Computed values

- Ba6Ni2O9 [Pmmm]: r2SCAN heat of formation -2.35 eV/atom
- Na3SbSe3 [P2_13]: r²SCAN+rVV10 heat of formation -0.99 eV/atom
- AlV4S8 [F-43m]: MS2 heat of formation -1.16 eV/atom
- BaYCuO3 [P63/mmc]: r2SCAN heat of formation -2.46 eV/atom
- KLa2RuO6 [P2_1/c]: r2SCAN heat of formation -2.56 eV/atom
- gamma-selenious anhydride: r²SCAN+rVV10 heat of formation -0.75 eV/atom [measured: SeO2 (tetragonal, P42/mbc): formation enthalpy = -225.4 kJ/mol (298.15 K)]
- Zr2GeTe [P63/mmc]: r2SCAN heat of formation -1.01 eV/atom
- MgBeGe2P4 [I-4]: HSE06 heat of formation -0.31 eV/atom
- Ti3B [Pnma]: r2SCAN heat of formation -0.42 eV/atom
- InGaSe3 [Cc]: r²SCAN+rVV10 heat of formation -0.68 eV/atom
- marcasite-type iron diselenide: RPBE heat of formation -0.21 eV/atom [measured: formation enthalpy = -108.7 kJ/mol (powder, 298.15 K, assessed thermochemical data)]
- tellurite (tellurium(IV) oxide): r²SCAN+rVV10 heat of formation -1.11 eV/atom [measured: formation enthalpy = -323 kJ/mol (orthorhombic)]
- TaPtNiCu [I-4m2]: PBEsol heat of formation -0.42 eV/atom
- TiNbP [Pnma]: r2SCAN heat of formation -1.06 eV/atom
- Ta2RuRh [Fm-3m]: RPA@r²SCAN heat of formation -0.26 eV/atom
- Ba2V3O8(OH) [P2_1/m]: r²SCAN+U heat of formation -2.73 eV/atom
- Y7Ru2Te2 [Imm2]: r2SCAN heat of formation -0.78 eV/atom
- TiNb5In2 [I4/mmm]: HSE06 heat of formation -0.06 eV/atom
- Fr2LuAgI6 [Fm-3m]: OFR2 heat of formation -1.46 eV/atom
- Sc4GeSe3 [I4/mmm]: r²SCAN+rVV10 heat of formation -1.69 eV/atom
- Pd2Pt [C2/m]: optB86b-vdW heat of formation -0.03 eV/atom
- CoPdNi6 [P-6m2]: PET-OMat-S (machine-learned potential) heat of formation 0.05 eV/atom
- C9H5ClN2O2 [P-1]: r²SCAN+rVV10 heat of formation -0.12 eV/atom
- WTe7O24 [R-3]: r2SCAN heat of formation -1.10 eV/atom